First-principles data

[GW (G₀W₀@PBE)] fluorite CdF2 (space group Fm-3m), -3% uniaxial strain along [001]: calculated minimum vertical band gap = 6.193 eV [experiment: unstrained CdF2 (Fm-3m): smallest direct gap 8.4 eV]
[HSE03] anatase TiO2 (space group I41/amd), +2% biaxial strain in the (001) plane: calculated minimum vertical band gap = 3.608 eV [experiment: unstrained TiO2 (anatase, I41/amd): smallest direct gap 3.5 eV]
[rSCAN] CdZnSeTe (space group P3m1): calculated minimum vertical band gap = 0.307 eV
[HSE06@PBE] GaAlB2N4 (space group P3m1): calculated minimum vertical band gap = 4.231 eV
[HSE03] zinc-blende AlP (space group F-43m): calculated minimum vertical band gap = 3.938 eV [experiment: smallest direct gap 3.6 eV (298 K)]
[HSE06@PBE] CaCH2O3Cl (space group C2/m), +2% biaxial strain in the (001) plane: calculated minimum vertical band gap = 5.487 eV
[HSE06 hybrid DFT] HgZn2S3 (space group P3m1): calculated minimum vertical band gap = 1.802 eV
[WC] orthorhombic Ba₂PbBi₂ (space group Cmc2₁, no. 36): calculated minimum vertical band gap = 0.262 eV
[GW (G₀W₀@PBE)] tetragonal PbTiO₃, -0.75% [001] uniaxial strain: calculated minimum vertical band gap = 4.460 eV
[HSE06 hybrid DFT] cubic ZnTe, +3% [111] uniaxial strain: calculated minimum vertical band gap = 2.077 eV [experiment: unstrained ZnTe (F-43m): band gap 2.2 eV (approximate)]
[rev-vdW-DF2] Sr2SnTiO6 (space group Fm-3m), +2.4% uniaxial strain along [110]: calculated minimum vertical band gap = 3.035 eV
[GW (G₀W₀@PBE)] B2NP (space group Cmm2): calculated minimum vertical band gap = 2.009 eV